Computed values

DD-r2SCANH with spin-orbit coupling predicts that monoclinic HgNiS2 [No. 12] has an Eg^dir − Eg (DD-r2SCANH) of 0.11 eV.
r2SCAN+rVV10 gives orthorhombic Na2S [No. 62] a ρ_calc of 2.07 g cm⁻³, a decomposition energy ΔEd (compound minus competing phases) of 29 meV/atom and a cohesive energy of the solid of 3.02 eV/atom. Experimentally, Na2S (Fm-3m) has a density of 1.86 g/cm³ (printed as specific gravity) and a cohesive energy of 2.94 eV per atom (heats of formation).
r²SCAN gives Ge in Si(001) under +3% strain exposed to Bi at Δμ_Bi = −0.3 eV a surface energy γ of 0.728 J/m^2, a distance from a phase boundary of 0.57 eV and an E_segr of -0.0871 eV.
MACE-MPA-0 (machine-learned potential) predicts that cubic TiC (biaxially strained by -1.2% in the (001) plane) has an E_strain of 6.417 meV/atom and a ⟨σ∥⟩ (tension positive) of -8.677 GPa.
GW (G₀W₀@PBEsol) gives cubic BAs [No. 216] (under biaxial strain of +2.4% in the (111) plane, other dimensions fixed) a calculated minimum direct band gap of 3.809 eV. Measurements on unstrained BAs (F-43m) find a smallest direct gap of 4.12 eV (298 K, ellipsometry).
r2SCAN+U predicts that orthorhombic MnO2 [No. 58] (element: Li) has an average binding energy of interstitial Li of 3.43 eV/atom, an average open-circuit voltage (OCV) for Li insertion of 3.43 V, a ΔV/V0 on Li insertion of 7.2 %, a moles of Li atoms taken up per mole of host formula units of 0.33 and a ΔE vs. competing phases (Li-filled host) of 26 meV/atom.
r2SCAN+rVV10 predicts that orthorhombic PbSiTe3 [No. 36] has an E_form of -0.14 eV/atom.
r²SCAN predicts that Cr4NiB4H [Immm] has a magnetization M of 0.00 μ_B/atom.
r2SCAN+rVV10 gives hexagonal Rh3InPb2 [No. 191] a ρ_calc of 11.47 g cm⁻³, a decomposition energy ΔEd (compound minus competing phases) of 42 meV/atom, a cohesive energy of the solid of 4.61 eV/atom and a D(EF) of 0.50 per eV per atom.
PET-OMAD-S (machine-learned potential) predicts that WZ InP has an average volume per atom of 25.4 A^3/atom. In experiments on InP (F-43m), the volume is 25.41 Å³/atom (diffraction).
HSE06 predicts that tetragonal YInBr4 [No. 88] has a calculated direct band gap of 3.87 eV.
r2SCAN+rVV10 gives hexagonal Na2MgSn [No. 194] an average volume per atom of 27.2 A^3/atom. As measured, it has a volume of 27.85 Å³/atom (293 K, diffraction).
r²SCAN predicts that tetragonal CsAuSe2 [No. 127] has a magnetization M of 0.00 μ_B/atom.
PBE predicts that monoclinic Ga4Si7Se4 [No. 5] has an E_form of -0.25 eV/atom.
r2SCAN+rVV10 gives triclinic Ba3P14 [No. 1] a magnetization M of 0.00 μ_B/atom.
PBEsol predicts that cubic CaP6 [No. 221] has an average volume per atom of 25.8 A^3/atom.
MACE-MPA-0 (machine-learned potential) gives orthorhombic YSc6InN8 [No. 25] a shear modulus (VRH average) of 136.8 GPa and a Young's modulus (Voigt–Reuss–Hill average) of 326.9 GPa.
SevenNet-l3i5 (machine-learned potential) predicts that rhombohedral ScGaO3 [No. 161] has an average volume per atom of 11.0 A^3/atom.
PBEsol predicts that wurtzite InN [P63mc] has an average volume per atom of 15.4 A^3/atom. When it is measured, the volume is 15.39 Å³/atom (diffraction).
r2SCAN+U predicts that rhombohedral Ni2Fe5OsO12 [No. 155] has a largest site-resolved magnetic moment of 3.92 μB.
PBEsol gives CsCl-type LuPd [Pm-3m] a magnetization M of 0.00 μ_B/atom.
r²SCAN predicts that cubic Mn7InO12 [No. 204] has a ρ_calc of 5.70 g cm⁻³, a decomposition energy ΔEd (compound minus competing phases) of 92 meV/atom, a cohesive energy of the solid of 4.91 eV/atom and a D(EF) of 0.20 per eV per atom.
PBEsol gives a neutral vacant lutetium site in trigonal YLu2F9 [No. 164] (36-atom host supercell) (remark: doubtful) a calculated widest band gap in the vicinity of the Fermi level of 5.130 eV and a calculated occupied-unoccupied gap of 0.924 eV.
PBEsol predicts that trigonal MgZnSSe [No. 156] (biaxially strained by -1.5% in the (0001) plane) has a length of lattice vector a of 3.908 Å, a unit cell dimension c of 6.644 Å, a ρ_calc of 3.792 g cm⁻³, a mean nearest-neighbour (NN) spacing of 2.403 Å, a d_min(Se–first shell) of 2.429 Å and a d_max from Se to its first coordination shell of 2.488 Å.
HSE06 gives triclinic Na2LiSe3 [No. 1] an average volume per atom of 24.5 A^3/atom.
r²SCAN gives C15 LaNi2 [Fd-3m] a ρ_calc of 8.71 g cm⁻³, a decomposition energy ΔEd (compound minus competing phases) of 25 meV/atom, a cohesive energy of the solid of 4.66 eV/atom and a D(EF) of 0.50 per eV per atom.
HSE06 gives Cs3AuC4 [I4/mmm] an E_form of 0.27 eV/atom.
rev-vdW-DF2 gives trigonal Tl2SrXeS2 [No. 164] a ρ_calc of 5.49 g cm⁻³ and a decomposition energy ΔEd (compound minus competing phases) of 9 meV/atom.
PBEsol predicts that ScInN2 [R-3m] has a minimum optical phonon frequency ω_min at the Γ point (imaginary modes negative) of 133.4 cm⁻¹, a relative permittivity εr (electronic contribution, averaged over directions) of 9.104, a polarization-averaged long-wavelength refractive index of 3.017 and a birefringence Δn (ne − no) of -0.077.
PBE+D3 predicts that tetragonal Mg2CdHg2S5 [No. 119] has a CBM effective mass of 0.15 m₀.
the learned potential PET-MAD, at its own relaxed structure and not DFT's predicts that orthorhombic WRuB [No. 46] has a V0 (MLIP-relaxed structure) of 11.51 A^3/atom, a formation energy from a machine learning potential at its own optimized geometries of -0.259 eV/atom and an energy relative to competing phases from a machine-learning potential at its own optimized geometries of 53 meV/atom.
PET-MAD-S 1.6+D3(BJ) (machine-learned potential) predicts that a sheet of WS2 (two layers, turned 180°, S over W) has an interlayer binding energy of the bilayer of 0.459 J/m^2.